Simulation summary

L12 AuCu₃ in Pm3̄m, at p = 8 GPa / LDA / volume 12.0 Å³ per atom [measured: AuCu3 (Pm-3m) at ambient pressure: volume = 13.08 Å³/atom (diffraction)]
Pb₃Cl₂F₄ in I4/mmm / LDA / volume 18.1 Å³ per atom
Sr₅BiNi₂O₁₀ in I4/mmm / r2SCAN / volume 13.7 Å³ per atom
Ta₄MoTe₂ in I4/mmm / r2SCAN+rVV10 / volume 20.6 Å³ per atom